Calculated properties

## theta-Al2O3 in C2/m, at 300 K
r²SCAN results
third- to second-order force ratio F$_{3}$/F$_{2}$ in percent at classical thermal displacements: 12
Γ$_{4ph}$ as a percentage of Γ$_{total}$ for heat-carrying phonons: 3
tunnelling contribution as a percentage of thermal conductivity: 1

## Tl3HoSb2Se6 in C2/m, 121Sb Mössbauer spectrum
r2SCAN+rVV10 results
Sb isomer shift δ (vs. InSb): -7.86 mm/s
e²qQ for Sb: 0.77 mm/s
EFG tensor eigenvalue V$_{zz}$ for Sb: -1.75 ×10²¹ V/m²
electric field gradient asymmetry η at the antimony nucleus: 0.07

## NbWTiC3 in P3m1
HSE results
remark: without LO-TO splitting
top zone-centre optical mode: 725 1/cm

## MgTiO$_{3}$ (magnesium titanium trioxide) in Cmc2$_{1}$, orthorhombic
r²SCAN results
remark: doubtful: two programs disagree under PBEsol
lowest optical-branch frequency at the BZ center (negative for an imaginary mode): 67.31 1/cm

## Pb2AuI7 in P-1
r2SCAN+rVV10 results
stiffness matrix element C$_{44}$: 10.0 GPa
stiffness matrix element C$_{55}$: 7.9 GPa
stiffness matrix element C$_{66}$: 11.3 GPa
stiffness matrix element C$_{14}$: -2.1 GPa
stiffness matrix element C$_{15}$: -3.1 GPa
stiffness matrix element C$_{16}$: 0.3 GPa

## SrPtAuAl5 in Imm2
r²SCAN results
ε$_{2}$^inter(3 eV): 16
ε$_{2}$^inter(5 eV): 5.5

## RaSe$_{2}$ in C2/c, monoclinic
r2SCAN+rVV10 results
EFG tensor eigenvalue V$_{zz}$ for Ra: -6.56 ×10²¹ V/m²
electric field gradient asymmetry η at the radium nucleus: 0.63
EFG tensor eigenvalue V$_{zz}$ for Se: 59.1 ×10²¹ V/m²
electric field gradient asymmetry η at the selenium nucleus: 0.08

## Ni$_{8}$Sn in I4/mmm, tetragonal
r²SCAN results
lowest optical-branch frequency at the BZ center (negative for an imaginary mode): 136.1 1/cm

## Mg$_{3}$N$_{4}$W in Pmn2$_{1}$, orthorhombic, W-site vacancy, at the allowed chemical potentials that minimize its formation energy
r2SCAN with HSE06 band edges results
remark: further charges may be stable
formation energy in the +4 charge state with the Fermi level at the valence band maximum: 2.83 eV
formation energy in the +3 charge state with the Fermi level at the valence band maximum: 2.67 eV
formation energy in the +2 charge state with the Fermi level at the valence band maximum: 2.70 eV
formation energy in the +1 charge state with the Fermi level at the valence band maximum: 4.67 eV
formation energy in the 0 charge state with the Fermi level at the valence band maximum: 7.40 eV
formation energy in the -1 charge state with the Fermi level at the valence band maximum: 10.75 eV

## Zr3ZnN in Pm-3m
r²SCAN results
λ at the reflectance dip: 700 nm
dip reflectance: 48 %

## Ba$_{2}$Si$_{4}$Zn$_{3}$ in C2/m, monoclinic
r²SCAN results
stiffness matrix element C$_{55}$: 40.4 GPa
stiffness matrix element C$_{66}$: 44.9 GPa
stiffness matrix element C$_{15}$: -12.1 GPa
stiffness matrix element C$_{35}$: 12.1 GPa

## Cd$_{3}$TeO$_{6}$ (tricadmium tellurate) in R$\bar{3}$, rhombohedral
r2SCAN shifted to the HSE06 gap results
refractive index for 589 nm light polarised normal to the c axis: 2.02
index of refraction for c-polarized light (589 nm): 2.01

## CsI$_{6}$Ta in C2/c, monoclinic
r2SCAN+rVV10 results
avg. Bader charge (Cs): 0.84 e
avg. Bader charge (Ta): 1.92 e
avg. Bader charge (I): -0.46 e

## CoPd2Ge4 in C2/m
MACE-MPA-0 (machine-learned potential) results
bulk modulus B$_{0}$: 106 GPa

## Ca3Cu in Pnma
r²SCAN results
formation enthalpy: -0.04 eV per atom

## C9H4Br3N in P21/c
r2SCAN+rVV10 shifted to the HSE06 gap results
principal refractive index at 589 nm (19° from a): 1.71
n (E ∥ b, λ = 589 nm): 2.08
principal index of refraction at λ = 589 nm with vibration direction 27° from c: 2.35

## AuIn6Ge2 in P-62m
r²SCAN results
stiffness matrix element C$_{11}$: 67.5 GPa
stiffness matrix element C$_{12}$: 62.7 GPa
stiffness matrix element C$_{13}$: 44.8 GPa
stiffness matrix element C$_{33}$: 70.9 GPa
stiffness matrix element C$_{44}$: 16.6 GPa

## ThB4O8 in C2/c
HSE06 with spin-orbit coupling where it matters, averaged at 300 K, over all directions results
direction-averaged hole mass from HSE06: 3.25 m0

## Y2ZrIn in P4/mmm
r²SCAN results
optical reflectivity R at 450 nm: 50 %
optical reflectivity R at 550 nm: 50 %
optical reflectivity R at 633 nm: 47 %
optical reflectivity R at 650 nm: 46 %

## NbAs2 in C2/m, +1.5% biaxial strain in the (001) plane, other dimensions held
HSE results
computed bandgap energy: 0.00 eV
experiment: unstrained NbAs2 (C2/m): band gap = 0 eV (a metal, no gap)

## SiO$_{2}$(100) [P4$_{1}$2$_{1}$2]/ZnSe(110) [F$\bar{4}$3m]
r2SCAN+rVV10 results
shortest nearest-neighbor distance across the interface: 1.84 Å

## ZrRuP in Pnma
r²SCAN results
Zr 4d partial density of states at the Fermi level per eV per Zr atom: 0.71
Ru 4d partial density of states at the Fermi level per eV per Ru atom: 0.80
P 3p partial density of states at the Fermi level per eV per P atom: 0.16

## zinc blende cadmium(II) selenide, +1.5% (111) biaxial strain
r²SCAN results
unit cell dimension a: 6.173 Å
ρ: 5.408 g/cc
mean nearest-neighbour (NN) spacing: 2.664 Å
min. Cd–1NN distance: 2.664 Å
longest Cd–neighbour distance in the first coordination sphere: 2.676 Å
lattice strain perpendicular to the (111) planes: -1.345 %
experiment: unstrained CdSe (zinc blende, F-43m): density = 5.66 g/cm³; unstrained CdSe (zincblende, F-43m): a = 6.082 Å (300 K)

## BeBiO$_{5}$Ru in P$\bar{1}$, triclinic
r²SCAN results
bulk modulus B$_{0}$: 136 GPa

## K2AgPa2Se6 in C2/c
r2SCAN+rVV10 results
magnetic moment: 0.09 μB per atom

## AsSb$_{2}$Se$_{2}$ in C2/m, monoclinic, T = 600 K
r2SCAN+rVV10 results
median v$_{g}$ (heat carriers, highest-κ direction): 1.5 km/s
median phonon lifetime (heat-carrying modes, κ$_{max}$ direction): 4.7 ps

## Cl$_{2}$KO$_{4}$Sb$_{3}$ in Amm2, orthorhombic
r²SCAN results
energy separation between the two highest valence bands: 0.24 eV

## CaO$_{6}$Sc$_{2}$Ti in R3, rhombohedral, antisite Sc on the Ti sublattice
r2SCAN with HSE06 band edges results
remark: further charges may be stable
(0/-) thermodynamic transition level above the valence band edge: 0.97 eV
(0/-) thermodynamic transition level below the conduction band edge: 4.24 eV

## Cu$_{2}$NiZn in P4/mmm, tetragonal
isotropic Eliashberg theory in r2SCAN results
isotropic Eliashberg T$_{c}$ (r2SCAN, SOC-corrected where applicable): 0.0 K

## CoO$_{10}$P$_{2}$V$_{2}$ in P2$_{1}$/c, monoclinic
r2SCAN+U results
avg. Bader charge (Co): 1.49 e
avg. Bader charge (V): 2.24 e
avg. Bader charge (P): 3.90 e
avg. Bader charge (O): -1.38 e

## Ge$_{3}$Sc$_{4}$ in I$\bar{4}$3d, cubic
r²SCAN results
stiffness matrix element C$_{11}$: 183 GPa
stiffness matrix element C$_{12}$: 39.6 GPa
stiffness matrix element C$_{44}$: 46.7 GPa

## Ga$_{2}$I$_{3}$Tl in I4/mmm, tetragonal
HSE results
computed bandgap energy: 2.12 eV